{"formula": "Sc3IrGa3Si2", "sg": "P-62m", "xc": "r²SCAN", "ΔE_hull [meV/atom]": 9, "cohesive energy [eV/atom]": 4.95, "DOS at the Fermi level [per eV per atom]": 0.24, "unenhanced Sommerfeld coefficient γ [mJ/(mol K²)]": 5.04, "mass density [g/cc]": 6.47, "spin-orbit-corrected formation energy per atom [eV/atom]": -0.827}
{"formula": "GdPt3", "sg": "Pm-3m", "xc": "r²SCAN", "ΔE_hull [meV/atom]": 0.0, "cohesive energy [eV/atom]": 6.27, "DOS at the Fermi level [per eV per atom]": 0.69, "unenhanced Sommerfeld coefficient γ [mJ/(mol K²)]": 6.52, "mass density [g/cc]": 17.64, "spin-orbit-corrected formation energy per atom [eV/atom]": -0.954}
{"formula": "Nd4Zn12PbSnGe4", "sg": "Pmm2", "xc": "PBEsol, quasi-harmonic to first order, at constant pressure, with the electrons' part, if any", "constant-pressure heat capacity at room temperature calculated with PBEsol [J/(mol K)]": 550}
{"formula": "Ca8N4S", "sg": "F-43m", "xc": "r²SCAN", "entropy of lattice vibrations at 50 K [J/(mol K)]": 21, "entropy of lattice vibrations at 100 K [J/(mol K)]": 84, "entropy of lattice vibrations at 200 K [J/(mol K)]": 222, "entropy of lattice vibrations at 298 K [J/(mol K)]": 329, "entropy of lattice vibrations at 600 K [J/(mol K)]": 540, "entropy of lattice vibrations at 1000 K [J/(mol K)]": 702}
{"formula": "K6MnTe4", "sg": "P6_3mc", "xc": "r²SCAN+rVV10", "constant-volume heat capacity (Cv, 50 K) [J/(mol K)]": 151, "constant-volume heat capacity (Cv, 100 K) [J/(mol K)]": 229, "constant-volume heat capacity (Cv, 200 K) [J/(mol K)]": 262, "constant-volume heat capacity (Cv, 298 K) [J/(mol K)]": 268, "constant-volume heat capacity (Cv, 600 K) [J/(mol K)]": 273, "constant-volume heat capacity (Cv, 1000 K) [J/(mol K)]": 274}
{"formula": "LuNi4P2", "sg": "P42/mnm", "observed": "Sommerfeld coefficient 15.61 mJ/(mol K²) (below 10 K, from the heat capacity, on a polycrystal)", "xc": "r²SCAN", "ΔE_hull [meV/atom]": 0.0, "cohesive energy [eV/atom]": 5.11, "DOS at the Fermi level [per eV per atom]": 0.66, "unenhanced Sommerfeld coefficient γ [mJ/(mol K²)]": 10.85, "mass density [g/cc]": 9.04}
{"formula": "Sc3Zn2In4", "sg": "C2/m", "xc": "r²SCAN", "ΔE_hull [meV/atom]": 52, "cohesive energy [eV/atom]": 3.16, "DOS at the Fermi level [per eV per atom]": 0.48, "unenhanced Sommerfeld coefficient γ [mJ/(mol K²)]": 10.26, "mass density [g/cc]": 6.45}
{"formula": "Ba2CaF8", "sg": "C2/m", "xc": "r²SCAN", "ΔE_hull [meV/atom]": 77, "cohesive energy [eV/atom]": 4.57, "DOS at the Fermi level [per eV per atom]": 0.12, "unenhanced Sommerfeld coefficient γ [mJ/(mol K²)]": 3.1, "mass density [g/cc]": 4.29}
{"formula": "La5Pt2N2", "sg": "Ima2", "xc": "r²SCAN+rVV10", "ΔE_hull [meV/atom]": 86, "cohesive energy [eV/atom]": 5.98, "DOS at the Fermi level [per eV per atom]": 0.64, "unenhanced Sommerfeld coefficient γ [mJ/(mol K²)]": 13.59, "mass density [g/cc]": 8.11, "spin-orbit-corrected formation energy per atom [eV/atom]": -1.189}
{"formula": "BaCu2GaGe", "sg": "P4/nmm", "xc": "r²SCAN", "ΔE_hull [meV/atom]": 103, "cohesive energy [eV/atom]": 3.60, "DOS at the Fermi level [per eV per atom]": 0.53, "unenhanced Sommerfeld coefficient γ [mJ/(mol K²)]": 6.20, "mass density [g/cc]": 6.72}
{"formula": "L21 Co2MnSn", "observed": "formation enthalpy -62.41 kJ/mol, or -0.1617 eV/atom (powder, 298 K, high-temperature direct synthesis calorimetry)", "xc": "r²SCAN", "ΔE_hull [meV/atom]": 0.0, "cohesive energy [eV/atom]": 4.12, "DOS at the Fermi level [per eV per atom]": 0.38, "unenhanced Sommerfeld coefficient γ [mJ/(mol K²)]": 3.64, "mass density [g/cc]": 9.19, "spin-orbit-corrected formation energy per atom [eV/atom]": -0.131}
{"formula": "Fe3Co3Si2", "sg": "R3m", "xc": "r²SCAN", "ΔE_hull [meV/atom]": 0.0, "cohesive energy [eV/atom]": 5.07, "DOS at the Fermi level [per eV per atom]": 0.18, "unenhanced Sommerfeld coefficient γ [mJ/(mol K²)]": 3.36, "mass density [g/cc]": 7.66}
{"formula": "BaLaCuO2(BO3)", "sg": "P4bm", "xc": "r²SCAN", "constant-volume heat capacity (Cv, 50 K) [J/(mol K)]": 36.0, "constant-volume heat capacity (Cv, 100 K) [J/(mol K)]": 87.3, "constant-volume heat capacity (Cv, 200 K) [J/(mol K)]": 144.0, "constant-volume heat capacity (Cv, 298 K) [J/(mol K)]": 171.0, "constant-volume heat capacity (Cv, 600 K) [J/(mol K)]": 204.3, "constant-volume heat capacity (Cv, 1000 K) [J/(mol K)]": 216.0}
{"formula": "TiIrPtFe", "sg": "Pmmm", "xc": "PBEsol+DMFT", "Sommerfeld coefficient γ [mJ/(mol K²)]": 43.36}
{"formula": "Ba2Pd4PtBi3", "sg": "P-4m2", "xc": "r²SCAN+rVV10", "ΔE_hull [meV/atom]": 78, "cohesive energy [eV/atom]": 4.19, "DOS at the Fermi level [per eV per atom]": 0.57, "unenhanced Sommerfeld coefficient γ [mJ/(mol K²)]": 13.4, "mass density [g/cc]": 10.3, "spin-orbit-corrected formation energy per atom [eV/atom]": -0.549}
{"formula": "amorphous B40H31N29 at 2.009 g/cm³", "xc": "r²SCAN+rVV10", "remark": "a learned potential made the glass", "phonon contribution to the entropy at room temperature [k_B per atom]": 0.725, "zero-point energy (ZPE) [meV/atom]": 190}
{"formula": "Cr2HfS4", "sg": "C2/m", "xc": "r²SCAN", "entropy of lattice vibrations at 50 K [J/(mol K)]": 14.0, "entropy of lattice vibrations at 100 K [J/(mol K)]": 54.6, "entropy of lattice vibrations at 200 K [J/(mol K)]": 136.5, "entropy of lattice vibrations at 298 K [J/(mol K)]": 196.7, "entropy of lattice vibrations at 600 K [J/(mol K)]": 312.2, "entropy of lattice vibrations at 1000 K [J/(mol K)]": 400.4}
{"formula": "VSTe", "sg": "R-3m", "xc": "PBEsol+DMFT", "Sommerfeld coefficient γ [mJ/(mol K²)]": 19.536}
{"formula": "MnP-type NiSi", "sg": "Pnma", "case": "+4.5% isotropic strain within the (001) plane", "observed": "unstrained NiSi (Pnma): Sommerfeld coefficient 1.73 mJ/(mol K²)", "xc": "PBEsol+DMFT", "Sommerfeld coefficient γ [mJ/(mol K²)]": 1.280}
{"formula": "Ca2Au4Zn3Ga", "sg": "P-4m2", "xc": "r²SCAN", "ΔE_hull [meV/atom]": 28, "cohesive energy [eV/atom]": 3.05, "DOS at the Fermi level [per eV per atom]": 0.38, "unenhanced Sommerfeld coefficient γ [mJ/(mol K²)]": 8.9, "mass density [g/cc]": 9.34, "spin-orbit-corrected formation energy per atom [eV/atom]": -0.554}
{"formula": "NbNi3P3", "sg": "Pbam", "xc": "PET-MAD, harmonic, at constant volume, on a structure that the potential relaxed and DFT didn't", "lattice specific heat Cv at 298 K (harmonic phonons, ML potential) [J/(mol K)]": 154.0}
{"formula": "YPdPt4Al2", "sg": "I4/mmm", "xc": "r²SCAN", "ΔE_hull [meV/atom]": 0.0, "cohesive energy [eV/atom]": 5.90, "DOS at the Fermi level [per eV per atom]": 0.20, "unenhanced Sommerfeld coefficient γ [mJ/(mol K²)]": 3.68, "mass density [g/cc]": 13.55, "spin-orbit-corrected formation energy per atom [eV/atom]": -1.102}
{"formula": "NiAl3 with Pt on 4 of 8 Ni sites", "xc": "r²SCAN", "ΔV/V on formation from the elements [%]": 1.15, "formation energy (E_form) [eV/atom]": -0.5497, "E(compound) − E(competing phases) [eV/atom]": 0.0237}
{"formula": "MgMnNi2", "sg": "P4/mmm", "xc": "r²SCAN", "ΔE_hull [meV/atom]": 21, "cohesive energy [eV/atom]": 3.76, "DOS at the Fermi level [per eV per atom]": 0.25, "unenhanced Sommerfeld coefficient γ [mJ/(mol K²)]": 2.32, "mass density [g/cc]": 6.26}
{"formula": "Hf3Zr2TaN6", "sg": "C2/m", "xc": "r²SCAN", "ΔE_hull [meV/atom]": 101, "cohesive energy [eV/atom]": 7.35, "DOS at the Fermi level [per eV per atom]": 0.33, "unenhanced Sommerfeld coefficient γ [mJ/(mol K²)]": 9.2, "mass density [g/cc]": 11.75, "spin-orbit-corrected formation energy per atom [eV/atom]": -1.754}
{"formula": "Ti4ZnN2", "sg": "Cmcm", "xc": "PBEsol+DMFT at 600 K with a fixed double counting", "proportion of states on the magnetic ions at the poorer edge of the DMFT band gap, defined as 0 if the gap is absent or set by a broad band [%]": 0.00, "electronic heat capacity coefficient by DMFT [mJ/(mol K²)]": 6.65}
{"formula": "Ni3GeB", "sg": "P63/mmc", "xc": "r²SCAN", "ΔE_hull [meV/atom]": 97, "cohesive energy [eV/atom]": 5.01, "DOS at the Fermi level [per eV per atom]": 0.37, "unenhanced Sommerfeld coefficient γ [mJ/(mol K²)]": 4.35, "mass density [g/cc]": 8.26}
{"formula": "BaAg2AlTe4", "sg": "I-42m", "xc": "r²SCAN+rVV10", "ΔE_hull [meV/atom]": 52, "cohesive energy [eV/atom]": 3.51, "DOS at the Fermi level [per eV per atom]": 0.40, "unenhanced Sommerfeld coefficient γ [mJ/(mol K²)]": 7.60, "mass density [g/cc]": 5.92, "spin-orbit-corrected formation energy per atom [eV/atom]": -0.711}
{"formula": "Ni4Au3", "sg": "I4/mmm", "case": "(001) surface, 12.1 Å film", "xc": "PBEsol+DMFT", "Sommerfeld coefficient γ [mJ/(mol K²)]": 113.26}
{"formula": "Ti6IrSn", "sg": "Amm2", "xc": "r²SCAN", "ΔE_hull [meV/atom]": 87, "cohesive energy [eV/atom]": 5.20, "DOS at the Fermi level [per eV per atom]": 0.84, "unenhanced Sommerfeld coefficient γ [mJ/(mol K²)]": 15.76, "mass density [g/cc]": 7.27, "spin-orbit-corrected formation energy per atom [eV/atom]": -0.395}
{"formula": "Tl3Ce3TiS8", "sg": "R-3m", "xc": "r²SCAN+rVV10", "ΔE_hull [meV/atom]": 69, "cohesive energy [eV/atom]": 4.90, "DOS at the Fermi level [per eV per atom]": 0.43, "unenhanced Sommerfeld coefficient γ [mJ/(mol K²)]": 15.0, "mass density [g/cc]": 5.30, "spin-orbit-corrected formation energy per atom [eV/atom]": -1.559}
{"formula": "Cd4BeO5", "sg": "Pca2_1", "xc": "PET-MAD, harmonic, at constant volume, on a structure that the potential relaxed and DFT didn't", "lattice specific heat Cv at 298 K (harmonic phonons, ML potential) [J/(mol K)]": 203}